r2SCAN predicts that Sr2LaPaN4 in P2/m has a d_NN(Pa–N) of 2.26 Å, a d_NN(La–N) of 2.57 Å and a d_NN(Sr–N) of 2.67 Å.
r2SCAN gives BaO3Pa in Pm-3m, cubic a bulk modulus K of 125 GPa.
r2SCAN gives AlCdF7Sr in Pccn, orthorhombic a magnetization M of 0.00 μ_B/atom.
r2SCAN gives InNi3Pd3Sn in Pm, monoclinic a minimum first-shell coordination distance d_min of In of 2.675 Å and a maximum first-shell In–neighbour separation r_max of 2.842 Å.
PBEsol gives FeIr3Pd3Pt in Pmm2, orthorhombic (ferromagnetic alignment) a unit-cell parameter a of 3.824 Å, a lattice parameter b of 3.831 Å, a lattice constant c of 7.672 Å, a mass per unit volume of 16.94 g cm⁻³ and a mean NN distance of 2.670 Å.
r²SCAN+D3(BJ) predicts that LiH4PCO3 in P21/c (-2.4% uniaxial strain along [010]) has a V/N of 9.5 Å³/atom. Measurements on unstrained LiH4PCO3 (P21/c) find a volume of 9.95 Å³/atom (85 K, diffraction).
r²SCAN+rVV10 gives Cl7Mg2Tl3 in Cmmm, orthorhombic a calculated smallest direct band-gap energy E_g,dir of 4.06 eV and a calculated band gap with SOC of 3.63 eV.
r²SCAN+rVV10 and r²SCAN predicts that SrAgSbSe3 in P21/m has a vibrational frequency with the highest IR intensity of 31 cm^-1, a band strength A of the most intense IR absorption of 718 km/mol, a total integrated IR intensity of 2207 km/mol and a largest ω_LO among the polar modes of 197 cm^-1.
HSE06 predicts that Mg on Zn's site next to Na on Zn's site in wurtzite ZnO in P63mc has a magnetic moment (q = -1) of 0 μB.
r²SCAN+rVV10 predicts that Cs2Ni3S4 in P63/mmc, hexagonal has an energy spacing of the two uppermost valence bands of 0.00 eV.
r²SCAN+U gives Li2O39V18 in C2/m, monoclinic a net magnetization of 0.24 T and a spin polarization of the density of states at the Fermi level of 100 %.
r2SCAN predicts that Co2TaTi in P4/mmm, tetragonal has a calculated bandgap of 0.00 eV.